DFT results

BaLaS2 (R-3m); r²SCAN+rVV10; Ba-site Vzz -4.84 ×10²¹ V/m²; (Vxx − Vyy)/Vzz at the Ba site 0.00; size of the Ba NMR quadrupolar coupling CQ 27.6 MHz; highest nuclear quadrupole resonance frequency of barium 13.8 MHz; La-site Vzz 2.68 ×10²¹ V/m²; (Vxx − Vyy)/Vzz at the La site 0.00
orthorhombic Ga5PAs4 (Imm2), in the unit cell of In5PAs4; HISS+SOC (remark: doubtful: the gap is so narrow that the bands may be crossed or inverted); calculated E_gap 0.1 eV [experiment: unstrained Ga5PAs4 (alloy, F-43m): band gap 1.62 eV (300 K)]